First-principles data

chalcopyrite CuAlTe$_{2}$, conduction electrons by r2SCAN with spin–orbit coupling -> S (300 K, doping 1e+18 cm⁻³) -542 μV K⁻¹, S (300 K, doping 1e+19 cm⁻³) -348 μV K⁻¹, S (300 K, doping 1e+20 cm⁻³) -182 μV K⁻¹, S (300 K, doping 1e+21 cm⁻³) -67 μV K⁻¹
Na3HfNbSi3O12 in Cc, (11-1) surface by r2SCAN+rVV10 -> specific surface energy 1.07 J m⁻²
V2B3 in Cmcm by r2SCAN -> elastic constant C$_{44}$ 262 GPa, elastic constant C$_{55}$ 269 GPa, elastic constant C$_{66}$ 242 GPa
Sr$_{3}$In$_{3}$Al in C2/m, no. 12 by r2SCAN -> Fermi-level DOS projected onto Sr 4d orbitals (per eV per Sr atom) 0.53, Fermi-level DOS projected onto In 5s orbitals (per eV per In atom) 0.031, Fermi-level DOS projected onto In 5p orbitals (per eV per In atom) 0.77, Fermi-level DOS projected onto Al 3p orbitals (per eV per Al atom) 0.27
AlN in Fm$\bar{3}$m, no. 225, external pressure of 20 GPa by r2SCANh -> theoretical minimum vertical band gap 8.402 eV; vs lab value: AlN (F-43m): smallest direct gap = 5.93 eV (film, spectroscopic ellipsometry)
Rb3Ca2US6 in C2/m, monoclinic by r2SCAN+rVV10 -> net magnetic moment μ 0.08 Bohr magnetons per atom
Co4Cr2O9 in P-3c1, (01-12) surface by r2SCAN -> specific surface energy 1.65 J m⁻²
CoSb2-type IrN$_{2}$ by r2SCAN with spin–orbit coupling (remark: The undoped crystal's own electrons and holes change the coefficient by 10 μV/K or more up to 10¹⁹ per cm³ at 600 K and up to 10²⁰ at 900 K, and the second set's often at heavier doping and lower temperature too. Those values hang on the gap, and on giving electrons and holes the same relaxation time. r2SCAN usually makes a gap too narrow. HSE06 gives these bands a gap of 1.10 eV) -> σ$_{3}$/τ (undoped, 300 K) 0.00036 ×10¹⁸ per Ω m s, σ$_{3}$/τ (undoped, 600 K) 0.13 ×10¹⁸ per Ω m s, σ$_{3}$/τ (undoped, 900 K) 1.1 ×10¹⁸ per Ω m s
C$_{12}$H$_{7}$CuF$_{5}$N in P$\bar{1}$, no. 2 by r2SCAN+rVV10 -> nearest-neighbour H–C distance 1.08 Å, nearest-neighbour C–F distance 1.34 Å, nearest-neighbour N–C distance 1.35 Å, distance between nearest carbon atoms 1.38 Å, nearest-neighbour Cu–C distance 1.86 Å
LiAl(CN2)2 in Pbcn, (010) surface by r2SCAN -> specific surface energy 0.62 J m⁻²
SrLaAuGe in F$\bar{4}$3m, no. 216 by r2SCAN -> N(E$_{F}$) 0.055 per eV per atom
AgV$_{2}$Br$_{6}$ in P$\bar{3}$1m, no. 162 by r2SCAN+U+rVV10 -> net magnetic moment μ 0.56 Bohr magnetons per atom
Sn$_{4}$OF$_{6}$ in P2$_{1}$2$_{1}$2$_{1}$, no. 19 by HSE06 -> high-frequency dielectric constant 3.32, RI 1.82, birefringence magnitude 0.014, reflectivity below the band gap 0.085, optical polarizability 22.4 Å³ per formula unit
In2NpBr6 in P21/c by r2SCAN+U -> atomic volume 36.7 Å^3/atom
RuRh$_{3}$ in P6$_{3}$/mmc, no. 194 by optB88-vdW -> theoretical VBM–CBM gap 0.00 eV
YZnAl$_{4}$ in Cmcm, no. 63 by r2SCAN -> lightness in the CIE L*a*b* color space 85, color coordinate a* 0.00, yellowness (b*) -1, colour coordinate C* (CIELAB) 1
La$_{2}$BiN in P4/nmm, no. 129, (100) surface, La$_{2}$BiN termination above La$_{2}$BiN by r2SCAN+rVV10 -> outward relaxation of surface Bi atoms relative to the slab center 0.01 Å, outward relaxation of surface N atoms relative to the slab center -0.17 Å
Ir$_{5}$B$_{4}$ in P6$_{3}$/mmc, no. 194 by r2SCAN -> electronic density of states N(E$_{F}$) with SO coupling 0.36 per eV per atom, E$_{coh}$ (SOC) 6.49 eV per atom
MgIr$_{2}$Ge in Cmcm, no. 63 by r2SCAN -> mean Bader basin volume V$_{Bader}$ of Mg 5.1 Å^3, mean Bader basin volume V$_{Bader}$ of Ir 20.9 Å^3, mean Bader basin volume V$_{Bader}$ of Ge 12.6 Å^3
Cs$_{5}$As$_{2}$Cl$_{2}$ in Cmce, no. 64 by r2SCAN+rVV10 -> EFG V$_{zz}$ (As) -23.8 ×10²¹ V/m², As quadrupolar asymmetry parameter η$_{Q}$ 0.44, magnitude of the As quadrupole coupling constant 179 MHz, max. NQR freq. (As) 92.5 MHz, EFG V$_{zz}$ (Cl) 0.55 ×10²¹ V/m², Cl quadrupolar asymmetry parameter η$_{Q}$ 0.15
LaZr$_{2}$ in Cmcm, no. 63 by r2SCAN -> shear modulus of elasticity 24.4 GPa, elastic modulus (E) 64.1 GPa, transverse contraction ratio 0.31, density 6.42 g/cc, bulk modulus −V(∂P/∂V) 55.9 GPa, universal anisotropy 1.5
BaTiGeO$_{5}$ in C2/c, no. 15 by HSE06 -> theoretical lowest direct bandgap 4.37 eV, theoretical band gap including spin-orbit coupling 4.26 eV
FeIr$_{2}$Rh in I$\bar{4}$m2, no. 119, external pressure of 6 GPa by PBEsol -> atomic volume 13.0 Å^3/atom
Nd$_{3}$NTe$_{3}$ in Pnma, no. 62 by HSE06 (remark: 4f levels left out) -> theoretical VBM–CBM gap 1.15 eV
HgAu$_{2}$O$_{4}$ in I4$_{1}$/a, no. 88 by HSE06 -> theoretical VBM–CBM gap 2.12 eV
SrV$_{3}$O$_{7}$ in Pnma, no. 62 by HSE06 -> theoretical lowest direct bandgap 3.87 eV
TlMgAlCl6 in P312 by r2SCAN -> E$_{form}$ -1.78 eV per atom
β-CoB$_{4}$O$_{7}$, (001) surface, half a layer of O termination above half a layer of B, half a layer of O and CoB$_{2}$O$_{3}$, from the bulk band edges by HSE06 -> surface electron affinity 2.40 eV
Nb6CoRu5 in C2/m by r2SCAN -> average net Bader charge per Nb atom 1.07 e, average net Bader charge per Co atom -0.63 e, average net Bader charge per Ru atom -1.15 e
Ga$_{2}$Al$_{2}$N$_{3}$P in P3m1, no. 156, (0001) biaxial strain, ε = +0.8% by PBEsol (remark: without LO-TO splitting) -> highest optical phonon frequency at Γ 713 cm-1
NbRh$_{2}$Cu in P4/mmm, no. 123 by r2SCAN -> absorptive part of the interband relative permittivity at 3 eV 29, absorptive part of the interband relative permittivity at 5 eV 9.1
ordered Cd$_{0.5}$Zn$_{0.5}$S in P3m1, no. 156 by r2SCAN -> E$_{form}$ -0.86 eV per atom